First-principles data

Au1 Pd6 Zn2 (#136) by r²SCAN → shortest Pd–Zn bond length 2.68 angstrom, shortest Pd–Au bond length 2.73 angstrom
Cr1 Li1 P2 S6 (#15) by r2SCAN+rVV10 → elastic stiffness constant C$_{46}$ -2.6 GPa
Al3 As1 Ga1 N3 (#6) by AM05 → average DOS within approximately ±0.2 eV of the Fermi level 0.075 states/eV per atom
Hg1 Na2 S3 Se1 Si1 (#8) by HSE06 → lowest ω$_{opt}$(Γ) (< 0 if imaginary) 50.14 1/cm
Al6As5Sb (C222), at 3 GPa by r²SCAN → lowest ω$_{opt}$(Γ) (< 0 if imaginary) 82.06 1/cm, average κ$_L$ at room temperature 53.51 W/m-K, κ$_l$,avg (300 K, no isotope scattering) 54.08 W/m-K
La2 Ni2 O5 (#15), neutral vacant O site, site 8f at 0.23 0.04 0.98, O-rich by r2SCAN+U → change in total magnetization 0.0 μ_B
Al2 As3 Ga1 (#156), +3.6% biaxial strain in the (0001) plane, other dimensions held by GFN1-xTB (tight binding) → energy relative to the unstrained structure 24.29 meV/atom, mean in-plane stress σ$_∥$ (positive = tensile) 4.384 GPa
Ca2V3O8 (C2/m), neutral O vacancy, site 4i at 0.4 0 0.55, O-rich by r2SCAN+U → change in total magnetization 2 μ_B
C15 ScNi$_2$ by vdW-DF3-opt2 → mean atomic volume 13 Å3/atom; vs experiment: volume 13.72 Å³/atom (diffraction)
Ni1 O6 Sr2 Te1 (#87) by r2SCAN+U and HSE06 → highest polar longitudinal optical phonon frequency 754 1/cm
F1 Mo1 O4 Tb1 (#14), at 600 K by r²SCAN → cubic anharmonicity of the forces at classical thermal amplitudes as a percentage of the harmonic term 20, percent of heat-carrying phonon scattering due to four-phonon processes 28, off-diagonal contribution to lattice thermal conductivity in percent 34
Ca2 O4 Rh1 (#55) by r²SCAN → saturation magnetic polarisation J$_s$ 0.14 T, spin polarisation at the Fermi level -100 %